DFT results

crystal, space group, system, functional, result, experimental value
W2Mo2S5Se3, "Cm, no. 8", "free-standing 2D crystal, layer number N = 1", PET-MAD-S 1.6+D3(BJ) (machine-learned potential), cleavage energy 0.48 J/m², -
ZrNHCl2, "Pnma, no. 62", -, r2SCAN+rVV10, density 3.13 g/cm³; cohesive energy 4.54 eV/atom, -
K2Te3, C2/c, -, DFT-r2SCAN, density 4.00 g/cm³; energy above competing phases -30 meV/atom; cohesive energy 2.57 eV/atom, -
Mg2In2S5, "P-3m1, no. 164", -, optB86b-vdW, calculated band gap 1.13 eV, -
Cr4OSe3Cl4, "Pmm2, no. 25", -, rev-vdW-DF2, magnetic moment 1.00 μB per atom, -
griceite (LiF), -, (111) plane strained biaxially by +1%, PET-MAD-S 1.6 (machine-learned potential), volume 8.2 Å³ per atom, unstrained LiF (Fm-3m): volume 8.17 Å³/atom (diffraction)
NaScO2, "R-3m, no. 166", "lead replacing sodium, +4.5% biaxial strain in the (0001) plane, 1/7 doping", DFT-PBE, calculated widest gap near the Fermi level 3.078 eV; calculated gap between filled and empty levels 0.000 eV, -
Ti2O3, C2/c, -, r2SCAN+U, largest atomic moment 0.62 μB; magnetisation 0.00 T; lead of parallel spins over the best other order -116 meV per magnetic atom, -